Calcium has an electron affinity of 2.4 kJ/mol.

The electron affinity of the yttrium atom is 30 kJ/mol.

In the gas phase, europium has an electron affinity of 11 kJ/mol as a free atom.

The measured electron affinity of lutetium is 23 kJ/mol.

Tables give the electron affinity of aluminum as 42 kJ/mol.

The electron affinity of helium is not positive, as its atom forms no stable anion.